DFT results

- α-CaZn2(PO4)2: DFT-r2SCAN electron density of states mass 0.53 m_e, effective density of conduction states at 300 K 9.6e+18 per cm³, distance to the next conduction band 1.88 eV, hole mass 5.9 m_e, hole density of states mass 8.0 m_e, effective density of valence states at 300 K 5.7e+20 per cm³
- Al19CrO30 (space group P1): r²SCAN+U electron density of states mass 8.6 m_e, effective density of conduction states at 300 K 6.3e+20 per cm³, distance to the next conduction band of its spin 0.03 eV, distance to the conduction bottom of the other spin 0.47 eV, hole mass 18 m_e, hole density of states mass 5.8 m_e
- BaTb2O4 (space group Pnma): DFT-r2SCAN electron density of states mass 0.71 m_e, effective density of conduction states at 300 K 1.5e+19 per cm³, distance to the next conduction band 0.42 eV, hole mass 3.2 m_e, hole density of states mass 3.2 m_e, effective density of valence states at 300 K 1.4e+20 per cm³
- GeAs4Se7 (space group P-3m1): r²SCAN+rVV10 electron density of states mass 0.30 m_e, effective density of conduction states at 300 K 4.2e+18 per cm³, distance to the next conduction band 0.20 eV, hole mass 0.53 m_e, hole density of states mass 2.8 m_e, effective density of valence states at 300 K 1.2e+20 per cm³
- C17H14FNO3 (space group P2_1): r²SCAN+rVV10 electron density of states mass 15 m_e, effective density of conduction states at 300 K 1.4e+21 per cm³, distance to the next conduction band 0.00 eV, hole mass 19 m_e, hole density of states mass 12 m_e, effective density of valence states at 300 K 1e+21 per cm³
- C6H10N4O8S2Zn (space group P-1): r²SCAN+rVV10 electron density of states mass 9.9 m_e, effective density of conduction states at 300 K 7.8e+20 per cm³, distance to the next conduction band 0.12 eV, hole mass 19 m_e, hole density of states mass 17 m_e, effective density of valence states at 300 K 1.8e+21 per cm³
- Na3Y3NpSe8 (space group R-3m): r²SCAN+rVV10 electron density of states mass 7.1 m_e, effective density of conduction states at 300 K 4.8e+20 per cm³, distance to the next conduction band of its spin 0.02 eV, hole mass 7.4 m_e, hole density of states mass 5.9 m_e, effective density of valence states at 300 K 3.6e+20 per cm³
- Zn3As2O6 (space group Pbam): DFT-r2SCAN electron density of states mass 1.6 m_e, effective density of conduction states at 300 K 5.3e+19 per cm³, distance to the next conduction band 0.00 eV, hole mass 2.4 m_e, hole density of states mass 2.1 m_e, effective density of valence states at 300 K 7.9e+19 per cm³
- ZnMo2O4 (space group P-1): r²SCAN+U electron density of states mass 9.7 m_e, effective density of conduction states at 300 K 7.5e+20 per cm³, distance to the next conduction band of its spin 0.04 eV, hole mass 1.0 m_e, hole density of states mass 2.3 m_e, effective density of valence states at 300 K 8.6e+19 per cm³
- Rb2NbBr6 (space group I4/mmm): r²SCAN+rVV10 electron density of states mass 2.4 m_e, effective density of conduction states at 300 K 9.1e+19 per cm³, distance to the next conduction band of its spin 0.06 eV, hole mass 21 m_e, hole density of states mass 10 m_e, effective density of valence states at 300 K 8.2e+20 per cm³
- CaZn3O4 (space group Cm): DFT-r2SCAN electron density of states mass 0.26 m_e, effective density of conduction states at 300 K 3.3e+18 per cm³, distance to the next conduction band 4.00 eV, hole mass 3.2 m_e, hole density of states mass 7.0 m_e, effective density of valence states at 300 K 4.7e+20 per cm³
- Ba2Zn2ClF7 (space group P2_1/m): DFT-r2SCAN electron density of states mass 0.55 m_e, effective density of conduction states at 300 K 1e+19 per cm³, distance to the next conduction band 1.91 eV, hole mass 2.7 m_e, hole density of states mass 11 m_e, effective density of valence states at 300 K 8.6e+20 per cm³
- Cs2AgAmCl6 (space group Fm-3m): r²SCAN+rVV10 electron density of states mass 4.1 m_e, effective density of conduction states at 300 K 2.1e+20 per cm³, distance to the next conduction band of its spin 2.58 eV, hole mass 4.1 m_e, hole density of states mass 5.4 m_e, effective density of valence states at 300 K 3.1e+20 per cm³
- Rb2SrMnF6 (space group Fm-3m): r²SCAN+U electron density of states mass 0.31 m_e, effective density of conduction states at 300 K 4.4e+18 per cm³, distance to the next conduction band of its spin 2.67 eV, distance to the conduction bottom of the other spin 0.22 eV, hole mass 4.3 m_e, hole density of states mass 14 m_e
- AuInF6 (space group P4_12_12): DFT-r2SCAN electron density of states mass 24 m_e, effective density of conduction states at 300 K 2.9e+21 per cm³, distance to the next conduction band 0.00 eV, hole mass 12 m_e, hole density of states mass 13 m_e, effective density of valence states at 300 K 1.1e+21 per cm³
- 2H-MoS2 (space group P6_3/mmc): r²SCAN+rVV10 electron density of states mass 3.2 m_e, effective density of conduction states at 300 K 1.4e+20 per cm³, distance to the next conduction band 0.00 eV, hole mass 0.78 m_e, hole density of states mass 0.78 m_e, effective density of valence states at 300 K 1.7e+19 per cm³; vs measured: hole mass = 0.8 m_e (2H, in the basal plane, 20 K, ARPES)
- NiCr2O6 (space group P-1): r²SCAN+U electron density of states mass 12 m_e, effective density of conduction states at 300 K 1.1e+21 per cm³, distance to the next conduction band of its spin 0.00 eV, hole mass 3.0 m_e, hole density of states mass 4.2 m_e, effective density of valence states at 300 K 2.2e+20 per cm³
- C13H9Cl2N5OS2 (space group P-1): r²SCAN+rVV10 electron density of states mass 8.4 m_e, effective density of conduction states at 300 K 6.1e+20 per cm³, distance to the next conduction band 0.19 eV, hole mass 33 m_e, hole density of states mass 11 m_e, effective density of valence states at 300 K 8.9e+20 per cm³
- Sr2BiSbO6 (space group P2_1/c): DFT-r2SCAN electron density of states mass 0.48 m_e, effective density of conduction states at 300 K 8.2e+18 per cm³, distance to the next conduction band 0.09 eV, hole mass 1.2 m_e, hole density of states mass 2.6 m_e, effective density of valence states at 300 K 1e+20 per cm³
- KBiNiBr6 (space group P312): r²SCAN+U+rVV10 electron density of states mass 9.6 m_e, effective density of conduction states at 300 K 7.4e+20 per cm³, distance to the next conduction band of its spin 0.00 eV, hole mass 7.6 m_e, hole density of states mass 12 m_e, effective density of valence states at 300 K 1e+21 per cm³
- CaGe2P2 (space group P4_2mc): DFT-r2SCAN electron density of states mass 1.2 m_e, effective density of conduction states at 300 K 3.3e+19 per cm³, distance to the next conduction band 0.20 eV, hole mass 0.34 m_e, hole density of states mass 0.32 m_e, effective density of valence states at 300 K 4.6e+18 per cm³
- CsKTiSeS2 (space group C2/m): r²SCAN+rVV10 electron density of states mass 6.8 m_e, effective density of conduction states at 300 K 4.5e+20 per cm³, distance to the next conduction band 0.77 eV, hole mass 2.7 m_e, hole density of states mass 5.6 m_e, effective density of valence states at 300 K 3.3e+20 per cm³
- InSnSe3 (space group P-31m): r²SCAN+rVV10 electron density of states mass 0.13 m_e, effective density of conduction states at 300 K 1.1e+18 per cm³, distance to the next conduction band 0.83 eV, hole mass 1.0 m_e, hole density of states mass 5.0 m_e, effective density of valence states at 300 K 2.8e+20 per cm³
- BiSBr (space group Pnma): r²SCAN+rVV10 electron density of states mass 1.6 m_e, effective density of conduction states at 300 K 4.9e+19 per cm³, distance to the next conduction band 0.23 eV, hole mass 3.0 m_e, hole density of states mass 9.7 m_e, effective density of valence states at 300 K 7.6e+20 per cm³